The first ionization potential is 6.25 eV for ytterbium, 6.28 eV for Cf, 13.60 eV for hydrogen, 8.99 eV for cadmium, 5.54 eV for cerium, 24.59 eV for helium, 6.37 eV for Es, 8.97 eV for iridium, 7.73 eV for copper and 11.81 eV for bromine.